Ni4RhPt in P4/mmm / r2SCAN meta-GGA / saturation magnetic polarisation J_s 0.72 T / spin polarization of the density of states at the Fermi level -70 %
CsMoH2Cl8 in P-1 / r²SCAN+U+rVV10 / V/N 24.5 Å^3/atom
Sc2PdPt3Si4 in P-4m2 / r2SCAN meta-GGA / reflectivity (450 nm) 45 % / reflectivity (550 nm) 44 % / reflectivity (633 nm) 45 % / reflectivity (650 nm) 44 %
Cs3OsO5 in Cmcm / HSE06 hybrid DFT / computed minimum direct energy gap 1.47 eV
Ge5Se6 in C2/m, neutral Ge vacancy (site 3 of 3), 33-atom cell, Ge-rich / HSE06 hybrid DFT (remark: doubtful: it includes the strain energy of another functional's geometry) / defect formation energy 0.41 eV
RbCaYCl6 in P-31c / r²SCAN+rVV10 / energy above the hull (EAH) 25 meV atom⁻¹ / E_coh 4.36 eV/atom / D_calc 2.44 g/cc
cubic spinel cobalt ferrite / r²SCAN+U / shear modulus G 71.4 GPa / Young modulus 190 GPa / Poisson coefficient 0.33 / D_calc 5.16 g/cc / B 183 GPa / universal anisotropy 0.57; vs experiment: Poisson's ratio = 0.307 (polycrystal, 95% dense, ultrasonic longitudinal and transverse speeds), density = 5.29 g/cm³ (spinel, X-ray density), bulk modulus = 179.4 GPa (inverse spinel, 298 K, reciprocal of compressibility)
Be4SbO7 in F-43m / r2SCAN meta-GGA / ΔH_f -2.35 eV/atom
Na2HgOCl2 in Cmcm / r²SCAN+rVV10 / density-of-states mass of conduction electrons 0.71 m0 / effective DOS N_c (T = 300 K) 1.5e+19 cm^-3 / energy distance from the lowest conduction band to the next 2.39 eV / hole effective mass m_h* 5.7 m0 / DOS effective mass m*_DOS (holes) 11 m0 / valence band effective density of states N_v at room temperature 9.7e+20 cm^-3
rhombohedral YOF in R-3m, self-trapped electron / r2SCAN meta-GGA (remark: the carrier may be free) / E_trap 0.66 eV / level depth from the CBM (E_CBM − E) 1.89 eV / distortion energy E_dist 1.23 eV / hopping energy barrier E_hop 0.66 eV
Lu1.5Sc0.5Si2O7 in C2/m, substitutionally disordered alloy / r2SCAN meta-GGA / mean nearest-neighbour Lu–O distance 2.22 Å / mean nearest-neighbour Sc–O distance 2.14 Å
Ti2Pd3Cu4 in C2/m / r2SCAN meta-GGA / plasma energy 3.49 eV / root-mean-square Fermi velocity 4.29 ×10⁵ m/s / ρ_0λ product 19.1 ×10⁻¹⁶ Ω m² / minimum plasma frequency 2.98 eV / ħω_p (max) 4.03 eV / ρλ product along the best axis 15.0 ×10⁻¹⁶ Ω m²
RbBa2V2F11 in I4/mmm / r²SCAN+U / average Bader charge of Rb 0.94 e / average Bader charge of Ba 1.74 e / average Bader charge of V 2.10 e / average Bader charge of F -0.78 e
tetradecafluoropentacene in C2/m / HSE06+D3 / computed band gap 3.09 eV; vs experiment: C22F14 (P21/c): optical gap = 1.78 eV (film, spectroscopic ellipsometry)
BaOs4Sb12 in Im-3 / r2SCAN meta-GGA / D_calc 9.41 g/cc / ΔE vs. competing phases -26 meV atom⁻¹ / E_coh 4.03 eV/atom / total DOS at the Fermi energy 0.76 per eV per atom
AgCuNiF6 in P-31c / r²SCAN+U / bandgap pressure coefficient α_P -28.2 meV/GPa / computed volume deformation potential of the band gap a_V 1.82 eV / computed logarithmic volume derivative of the minimum direct bandgap 1.83 eV / volume dependence of the magnetic moment, ∂ln m/∂ln V 0.38 / B 64.8 GPa
BaAs2 in Pc, barium vacancy, 2a site (0.55, 0.42, 0.2), most favorable growth conditions for the defect / r²SCAN+rVV10 with HSE06 band edges (remark: further charges may be stable) / E_f(q = -2, E_F = E_VBM) 1.98 eV
beta-tellurium(IV) oxide, uniaxial [001] strain of +1.6% / DFT-LDA / computed band gap 2.25 eV; vs experiment: unstrained TeO2 (Pbca): optical gap = 3.7 eV (optical absorption)
ScTi5Fe4Cu2 in I4/mmm / r2SCAN meta-GGA / D_calc 6.452 g/cc / average nearest-neighbour interatomic distance 2.560 Å / unit-cell edge length a 4.218 Å / c 18.36 Å / average of the 14 shortest interatomic distances from the Sc site 2.786 Å
Ni9CuGa2 in P4/mmm / r2SCAN meta-GGA / bulk modulus 203 GPa
IrClF4 in P21 / HSE06 hybrid DFT / computed minimum direct energy gap 1.60 eV
(110) Ba6Fe8S15 surface in I4/m, terminated by half a plane of Ba2S over S / r2SCAN meta-GGA / average surface stress (f_xx + f_yy)/2 (positive in tension) 0.1 N/m
CsTlPdSe2 in Imm2 / r²SCAN+rVV10 / ΔH_f -0.73 eV/atom
Sr3CaSn12 in P4/mmm / r2SCAN meta-GGA / resistivity–mean free path product along the worst axis 24.7 ×10⁻¹⁶ Ω m²